Calculated properties

BSi$_2$P (#122); PET-MAD-S 1.6+D3(BJ) (machine-learned potential); volume: 14.9 Å³/atom
Pa$_4$VO$_{10}$ (#166); DFT (r2SCAN); volume: 12.7 Å³/atom
Cu2InF6 (Pnnm); r2SCAN+U; volume: 13.6 Å³/atom
GaAlAsSb (#26); DFT (PBEsol); volume: 25.8 Å³/atom
Mn$_2$Si$_5$N$_8$ (#4); DFT (r2SCAN); volume: 11.8 Å³/atom
Ba$_2$Eu$_2$Bi$_2$O (#139); r2SCAN+rVV10; volume: 32.5 Å³/atom
Hf$_4$MoAl$_3$ (#123); DFT (r2SCAN); volume: 18.5 Å³/atom
TlCuPaSe3 (Cmcm); r2SCAN+rVV10; volume: 26.3 Å³/atom
Ni$_3$Pd$_5$Cu$_4$ (#123); DFT (PBEsol); volume: 12.5 Å³/atom
W$_2$SSe$_3$ (#156); rVV10 (remark: doubtful: it relaxed to a cell whose proportions differ from the given one's by over 8%); volume: 20.6 Å³/atom
CaZrN$_2$ (#166); DFT (r2SCAN); volume: 13.3 Å³/atom
TaCl$_5$ (#12); r2SCAN+rVV10; volume: 26.1 Å³/atom [measured: volume 26.38 Å³/atom (193 K, diffraction)]
Mg$_6$Zn$_2$Al (#71); DFT (r2SCAN); volume: 20.0 Å³/atom
LaNiCu$_2$ (#160); DFT (PBEsol); volume: 17.4 Å³/atom
MgZnS$_2$ (#156); hybrid DFT (HSE06); volume: 21.3 Å³/atom
BaGa$_3$Al (#107); OFR2; volume: 22.1 Å³/atom
Ti$_6$Fe$_7$Al$_{17}$ (#225); DFT (r2SCAN); volume: 14.1 Å³/atom
La$_3$GdIn$_4$ (#123); DFT (PBEsol); volume: 28.6 Å³/atom
Nb$_2$RuMo (#12); DFT-LDA; volume: 15.6 Å³/atom
Cs$_3$Co$_2$F$_9$ (#15); r2SCAN+U; volume: 18.0 Å³/atom
BaSrO2 (P-6m2), -1% uniaxial strain along [11-20]; rigid-ion Morse (force field); volume: 18.8 Å³/atom
IrIn$_2$ (#12), ε$_{biax}$ = +4.5% in the (001) plane; HISS; volume: 20.5 Å³/atom
Sc14Ni3Ga3 (P42/nmc); DFT (r2SCAN); volume: 20.4 Å³/atom
NbAu$_2$ (#191); DFT (PBE); volume: 17.5 Å³/atom [measured: volume 16.89 Å³/atom (diffraction)]
Tl$_3$PrTm$_2$Se$_6$ (#12); r2SCAN+rVV10; volume: 28.7 Å³/atom
FeNbO$_4$ (#33); r2SCAN+U; volume: 11.0 Å³/atom [measured: FeNbO4 (P2/c): volume 10.82 Å³/atom (diffraction)]
RuO$_2$ (#136); DFT (PBEsol); volume: 10.3 Å³/atom [measured: volume 10.46 Å³/atom (diffraction)]
Ta3Ge (I-4); DFT (r2SCAN); volume: 17.3 Å³/atom
WMo2 (Cmme); DFT (PBEsol); volume: 15.5 Å³/atom
Hf$_2$ZrSi (#63); DFT (r2SCAN); volume: 20.3 Å³/atom
Na$_5$Co$_2$S$_4$Br (#107); DFT (r2SCAN); volume: 21.4 Å³/atom
AuAl (#129); optB88-vdW; volume: 17.4 Å³/atom